DFT results

According to r2SCAN, ReTc3 (P63/mmc) has an atomic volume of 14.3 Å³/atom. According to r²SCAN+rVV10, cesium tetrathioantimonate (Cs<sub>3</sub>SbS<sub>4</sub>) (Cmc2<sub>1</sub>) has an atomic volume of 36.4 Å³/atom. In experiments on Cs3SbS4 (Pnma), the volume is 36.21 Å³/atom (298 K, diffraction). At the PBE level, lanthanum nickel manganite (La<sub>2</sub>NiMnO<sub>6</sub>) (Fm-3m) shows an atomic volume of 11.6 Å³/atom. At the rev-vdW-DF2 level, magnesium indium telluride (MgIn<sub>2</sub>Te<sub>4</sub>) (I-42m) shows an atomic volume of 35.4 Å³/atom. At the PBEsol level, fluorite-type strontium chloride (under 0.5 GPa pressure) shows an atomic volume of 27.2 Å³/atom. When SrCl2 (Fm-3m) at ambient pressure is measured, the volume is 28.30 Å³/atom (diffraction). At the PET-OMat-S (machine-learned potential) level, Ba<sub>2</sub>ZrTiO<sub>6</sub> (Fm-3m) (under biaxial strain of -2% in the (001) plane) shows an atomic volume of 13.7 Å³/atom. At the r2SCAN level, KGa (Pnma) shows an atomic volume of 35.9 Å³/atom. According to r²SCAN+rVV10, NaYb<sub>3</sub>N (P6<sub>3</sub>/mmc) has an atomic volume of 27.0 Å³/atom. According to HSE06, Li<sub>2</sub>Be(CN<sub>2</sub>)<sub>2</sub> (P4<sub>2</sub>/nnm) has an atomic volume of 12.0 Å³/atom. At the r2SCAN level, LiAlSi (F-43m) shows an atomic volume of 17.3 Å³/atom. Measurements on it find a volume of 17.38 Å³/atom (diffraction). At the r2SCAN level, Sc2Fe12P7 (Pm) shows an atomic volume of 12.1 Å³/atom. According to r2SCAN, Nd<sub>3</sub>Y(BO<sub>3</sub>)<sub>4</sub> (Pm) has an atomic volume of 11.5 Å³/atom. According to SevenNet-l3i5 (machine-learned potential), CsCl-type ruthenium aluminide has an atomic volume of 13.6 Å³/atom. Experimentally, it has a volume of 13.39 Å³/atom (diffraction). According to PET-OMat-S (machine-learned potential), marcasite-type iron diselenide (Pnnm) (uniaxial strain ∥ [010]: +1.2%) has an atomic volume of 16.7 Å³/atom. In the lab, unstrained FeSe2 (Pnnm) shows a volume of 16.51 Å³/atom (148 K, diffraction). At the PBE level, Ga<sub>2</sub>SbP (P-4m2) shows an atomic volume of 25.4 Å³/atom. According to r2SCAN, PdRuO<sub>4</sub> (Cmmm) has an atomic volume of 10.6 Å³/atom.